Li (Im-3m): theory against experiment

C12
- calculated, LDA: 14.92 GPa
- calculated, GGA-PBEsol: 13.05 GPa
- calculated, PET-MAD-S 1.6 (machine-learned potential): 11.06 GPa
- calculated, r2SCAN+rVV10: 12.5 GPa
- calculated, WC: 12.72 GPa
- calculated, RPBE: 12.7 GPa
- calculated, rev-vdW-DF2: 12.48 GPa
- calculated, PBE+D3(BJ): 15.2 GPa
- calculated, r²SCAN: 12.63 GPa
- calculated, PET-OMAD-S (machine-learned potential): 13.12 GPa
- calculated, optB88-vdW: 12.96 GPa
- calculated, MACE-MPA-0 (machine-learned potential): 14.66 GPa
- calculated, GGA-PBE: 13.57 GPa
- calculated, SevenNet-0 (machine-learned potential): 16.42 GPa
- lab: 11.4 GPa (300 K)
- lab: 11.44 GPa (bcc, single crystal, 298 K)

Debye temperature
- calculated, r²SCAN: 349 K
- lab: 352 K
- lab: 344 K (low-temperature value)

Plasma energy
- calculated, optB88-vdW: 6.718 eV
- calculated, PBE+rVV10L: 6.699 eV
- calculated, AM05: 6.671 eV
- calculated, GGA-PBE: 6.719 eV
- calculated, BLYP: 6.776 eV
- calculated, LAK: 7.18 eV
- calculated, PBE+D3: 6.862 eV
- calculated, LDA: 6.857 eV
- calculated, MS2: 6.87 eV
- calculated, WC: 6.73 eV
- calculated, r²SCAN: 6.959 eV
- calculated, revPBE: 6.691 eV
- calculated, GGA-PBEsol: 6.714 eV
- calculated, PW91: 6.719 eV
- lab: 6.4 eV (by fitting optical data)

Volume
- calculated, rSCAN: 21.26 Å³/atom
- calculated, LAK: 20.91 Å³/atom
- calculated, GGA-PBEsol: 20.25 Å³/atom
- calculated, PBE0: 20.7 Å³/atom
- calculated, AM05: 20.59 Å³/atom
- calculated, r2SCAN+D3(BJ): 20.22 Å³/atom
- calculated, r²SCAN: 21.04 Å³/atom
- calculated, TPSS: 20.6 Å³/atom
- calculated, mBEEF: 19.47 Å³/atom
- calculated, r2SCANh: 21.02 Å³/atom
- calculated, PBEsol, at 300 K with vibrations, on the crystal relaxed again in that: 21.15 Å³/atom
- calculated, HSE12s: 20.91 Å³/atom
- calculated, LDA: 18.95 Å³/atom
- calculated, HSE06: 20.68 Å³/atom
- lab: 21.61 Å³/atom (293 K, diffraction)

Shear modulus
- calculated, RPBE: 4.3 GPa
- calculated, LDA: 4.25 GPa
- calculated, GGA-PBEsol: 4.18 GPa
- calculated, rev-vdW-DF2: 5.13 GPa
- calculated, r2SCAN+D3(BJ): 4.31 GPa
- calculated, GGA-PBE: 4.34 GPa
- calculated, r2SCAN+D3: 4.6 GPa
- calculated, PBEsol+SOC: 4.33 GPa
- calculated, r²SCAN: 4.31 GPa
- calculated, PBEsol+D3(BJ): 4.48 GPa
- calculated, PET-MAD-S 1.6 (machine-learned potential): 4.48 GPa
- calculated, BLYP: 4.33 GPa
- calculated, PBE+D3(BJ): 4.37 GPa
- calculated, revPBE: 4.52 GPa
- lab: 4.3 GPa (bcc)
- lab: 4.24 GPa (bcc, 298 K)
- lab: 4 GPa (298 K, Hill average of elastic constants measured by nanoindentation)
- lab: 4.23 GPa (bcc)

Transverse speed of sound
- calculated, r²SCAN: 2.88 km/s
- lab: 2820 m/s, or 2.82 km/s (β (bcc, A2))
- lab: 2.706 km/s (cubic, 0 K)
- lab: 2.8 km/s
- lab: 2.3 km/s (polycrystal, 295 K, ultrasonic pulse-echo)

Longitudinal speed of sound
- calculated, r²SCAN: 5.9 km/s
- lab: 6030 m/s, or 6.03 km/s (bcc, 293 K)
- lab: 6.033 km/s
- lab: 5.27 km/s (polycrystal, 295 K, ultrasonic pulse-echo)

C44
- calculated, r²SCAN: 10.72 GPa
- calculated, r2SCAN+D3(BJ): 11.11 GPa
- calculated, GGA-PBE: 11.3 GPa
- calculated, PBE+D3(BJ): 11.77 GPa
- calculated, BEEF-vdW: 12 GPa
- calculated, r2SCAN+rVV10: 11.1 GPa
- calculated, PET-MAD-S 1.6 (machine-learned potential): 10.12 GPa
- calculated, PET-OMAD-S (machine-learned potential): 9.83 GPa
- calculated, AM05: 10.83 GPa
- calculated, GGA-PBEsol: 10.84 GPa
- calculated, LDA: 11.51 GPa
- calculated, PW91: 13.19 GPa
- calculated, MEAM (force field): 15.2 GPa
- calculated, r2SCAN+D3: 11.5 GPa
- lab: 8.78 GPa (bcc, single crystal, 298 K)
- lab: 10.8 GPa (single crystal)
- lab: 9.6 GPa (single crystal)

Entropy at 300 K
- calculated, GGA-PBE: 27.56 J/(K mol Li)
- calculated, PET-OMAD-S (machine-learned potential): 28.1 J/(K mol Li)
- calculated, GGA-PBEsol: 27.28 J/(K mol Li)
- lab: 29.1 J/(mol K) (standard entropy, Na type (bcc), 298 K)

Young's modulus
- calculated, PET-OMAD-S (machine-learned potential): 9 GPa
- calculated, revPBE: 12.1 GPa
- calculated, PET-OMat-S (machine-learned potential): 10.32 GPa
- calculated, PBEsol+D3(BJ): 12.26 GPa
- calculated, PET-MAD-S 1.6 (machine-learned potential): 11.94 GPa
- calculated, r2SCAN+D4: 12.2 GPa
- calculated, PBE+D3(BJ): 12 GPa
- calculated, AM05: 11.17 GPa
- calculated, GGA-PBE: 11.8 GPa
- calculated, LDA: 11.65 GPa
- calculated, optB88-vdW: 12.57 GPa
- calculated, GGA-PBEsol: 11.36 GPa
- calculated, RPBE: 11.65 GPa
- calculated, r²SCAN: 11.65 GPa
- lab: 11.5 GPa (bcc)